Calculated properties

Task: estimate the HSE06 result for hexagonal Zn2Cu3Ca4As5 (P63/mmc, hexagonal).
Answer: computed bandgap energy 0.60 eV

Task: estimate the HSE06 result for Pb_In (site 2 of 2) in monoclinic In4TlI5 (C2/m, monoclinic) (1 in 12) (remark: doubtful: it includes the strain energy of another functional's geometry).
Answer: substitutional energy 1.30 eV

Task: estimate the r2SCAN result for tetragonal CuTa4P (P4/mcc, tetragonal).
Answer: absolute value of the nuclear quadrupole coupling constant of copper 3.58 MHz, highest nuclear quadrupole resonance frequency of copper 1.79 MHz, EFG tensor eigenvalue V_zz for P 7.17 ×10²¹ V/m² and η of the EFG at P 0.00

Task: estimate the r2SCAN result for tetragonal AlAuPt2 (P4/mmm, tetragonal).
Answer: computed bandgap energy 0.00 eV

Task: estimate the r2SCAN+rVV10 result for orthorhombic NpSeI (Pmmn, orthorhombic).
Answer: formation energy from the elements -1.63 eV atom⁻¹

Q: What does PET-OMat-S (machine-learned potential) give for tetragonal CuAgCr2 (P4/mmm, tetragonal)?
A: The G_H is 62.44 GPa, the Young's modulus (Voigt–Reuss–Hill average) is 167.3 GPa, the frequency of the highest optical mode at Γ in the computed cell is 279.3 cm⁻¹ and the Poisson's ratio (Voigt–Reuss–Hill average) is 0.340.

Q: What does r2SCAN give for orthorhombic RbSbSO4F2 (Pna21, orthorhombic)?
A: The piezoelectric stress coefficient e_33 maximized over crystal orientation is 0.18 C/m², the maximum longitudinal piezoelectric strain coefficient is 8.5 pC/N, the unsigned hydrostatic piezo coefficient d_h is 6.3 pC/N, the max. longitudinal piezo voltage constant g is 117 mV m/N, the maximum k_t² is 1.3 % and the maximum effective transverse piezoelectric stress constant of a clamped thin film is 0.30 C/m².

Q: What does r2SCAN+rVV10 give for rhombohedral Bi2Au4CaBa (R-3m, rhombohedral)?
A: The imaginary part of the dielectric constant due to interband transitions at 0.5 eV is 75, the imaginary part of the dielectric constant due to interband transitions at 0.75 eV is 50, the imaginary part of the dielectric constant due to interband transitions at 1 eV is 33, the imaginary part of the dielectric constant due to interband transitions at 1.25 eV is 27, the imaginary part of the dielectric constant due to interband transitions at 1.5 eV is 19 and the imaginary part of the dielectric constant due to interband transitions at 2 eV is 14.

Q: What does r2SCAN give for rhombohedral ZnPt2PdSc4 (R-3m, rhombohedral)?
A: The electron–phonon coupling constant λ is 0.55, the Σλ_ν/λ for the three lowest phonon branches (ν = 1–3) is 44 %, the superconducting transition temperature is 0.92 K, the anisotropic superconducting transition temperature is 1.1 K, the McMillan T_c is 1.1 K and the Allen–Dynes T_c is 1.1 K.

Q: What does r2SCAN+rVV10 with HSE06 band edges give for a Fddd SrN6(011)/P4/nmm PrSF(001) stack (remark: 4f levels left out)?
A: The valence-band offset (SrN6 minus PrSF) is -0.80 eV and the conduction-band offset (SrN6 minus PrSF) is 2.04 eV.

Task: estimate the r2SCAN result for trigonal Al2CaC2 (P-3m1, trigonal).
Answer: formation energy of the most stable exchange antisite pair 5.55 eV

Task: estimate the r2SCAN result for a random alloy of AgGa0.9Al0.1O2 (R-3m).
Answer: ΔE_mix 1.6 meV atom⁻¹, ΔH_mix/[x(1 − x)] 0.072 eV per shared site, density 7.18 g/cm^3 and volume in excess of the Vegard's law prediction 0.0 %

As measured, Cu3Fe4V6O24 (P-1) has a volume of 12.48 Å³/atom (diffraction).
Task: estimate the r2SCAN+U result for Cu3Fe4V6O24 (P-1).
Answer: atomic volume 12.4 Å^3/atom

Q: What does r2SCAN give for Ca4CrCo2C5 (C2/m)?
A: The largest spin magnetic moment in an atom-centered sphere is 2.53 μ_B.

Task: estimate the r2SCAN+rVV10 result for monoclinic rhodium tetrafluoride (P21/c, monoclinic).
Answer: Rh 4d orbital occupancy per atom 6.7, occupied Rh 4d band center relative to the valence band maximum -3.52 eV, F 2p orbital occupancy per atom 5.4 and occupied F 2p band center relative to the valence band maximum -4.15 eV

Q: What does r2SCAN+D3(BJ) give for C3H5N3O8 (Cmc21) (at 2 GPa) (remark: without LO-TO splitting)?
A: The top zone-centre optical mode is 3210 cm⁻¹.

Experimentally, unstrained NaCl (Fm-3m) has a band gap of 8.7 eV (single crystal, direct).
Task: estimate the r2SCAN result for rhombohedral sodium chloride (R3m, rhombohedral) (on the lattice of AgCl).
Answer: computed smallest valence-to-conduction band gap at the same k-point 5.727 eV

Q: What does r2SCAN, from the Fermi surface give for cubic Re2Zr4N (Fd-3m, cubic)?
A: The mean plasma energy ħω_p is 2.25 eV.

Task: estimate the r2SCAN with HSE06 band edges result for N_Sb in tetragonal Pt4ZrHf2Sb4 (I-42m, tetragonal) (site 4e at 0 0 0.27) (remark: further charges may be stable).
Answer: ε(2-/1-) − E_v 0.46 eV and E_c − ε(2-/1-) 1.01 eV

Task: estimate the r2SCAN result for Ruddlesden-Popper ZrBa2S4.
Answer: computed bandgap energy 0.94 eV

Q: What does r2SCAN give for tetragonal GaZnCo2 (P4/mmm, tetragonal)?
A: The absolute value of the nuclear quadrupole coupling constant of zinc is 5.33 MHz, the highest nuclear quadrupole resonance frequency of zinc is 1.60 MHz, the EFG tensor eigenvalue V_zz for Ga is 0.41 ×10²¹ V/m², the η of the EFG at Ga is 0.00, the absolute value of the nuclear quadrupole coupling constant of gallium is 1.69 MHz and the highest nuclear quadrupole resonance frequency of gallium is 0.845 MHz.

Task: estimate the r2SCAN+U result for orthorhombic PdMnAgO4 (Imma, orthorhombic).
Answer: shear modulus of elasticity 30.3 GPa, elastic modulus 85.0 GPa, Poisson ratio (ν) 0.40, density 6.52 g/cm^3, B 147 GPa and Ranganathan–Ostoja-Starzewski anisotropy index 1.5

Q: What does r2SCAN+rVV10 give for monoclinic C8H5LiO4 (P21/c, monoclinic)?
A: The effective mass of electrons is 4.70 m0.

Task: estimate the r2SCAN result for monoclinic Zn2Pd3La2 (C2/m, monoclinic).
Answer: EFG tensor eigenvalue V_zz for La -5.32 ×10²¹ V/m², η of the EFG at La 1, absolute value of the nuclear quadrupole coupling constant of lanthanum 26.5 MHz, highest nuclear quadrupole resonance frequency of lanthanum 5.08 MHz, EFG tensor eigenvalue V_zz for Zn 6.13 ×10²¹ V/m² and η of the EFG at Zn 0.19

Q: What does r2SCAN+rVV10 give for I4/mmm Gd2BiO2(001) on P63/m Si3N4(10-10) (remark: this method failed a lab check: work of separation)?
A: The interfacial work of separation is 2.94 J/m2.

Task: estimate the r2SCAN+rVV10 result for orthorhombic OsLi3Br8 (C222, orthorhombic).
Answer: site-averaged Os spin moment (incl. induced contributions) 3 μ_B

Q: What does HSE06 give for rhombohedral PuCsSeS (R3m, rhombohedral)?
A: The computed minimum direct band gap is 2.32 eV.

Q: What does PBE0 give for Y_La–Y_La in A-type lanthanum oxide?
A: The ε(0/1+) − E_v is 0.95 eV.

Task: estimate the r2SCAN result for PbSnMg2Se4 (R3m).
Answer: m_h* (harmonic average over directions) 0.246 m0

Q: What does r2SCAN give for monoclinic GaInBi2O6 (P21/c, monoclinic)?
A: The ΔE_hull is 68 meV atom⁻¹, the E_coh is 4.25 eV atom⁻¹, the density is 9.13 g/cm^3 and the formation energy E_f calculated with spin–orbit coupling (SOC) is -1.469 eV atom⁻¹.

Q: What does r2SCAN with HSE06 band edges give for CoPt3 on 4H-SiC(000-1) (remark: this method failed its lab check)?
A: The φ_Bn is 0.98 eV and the φ_Bp is 2.16 eV.

Task: estimate the PBEsol result for cubic Ta3ZrC4 (Pm-3m, cubic).
Answer: atomic volume 11.3 Å^3/atom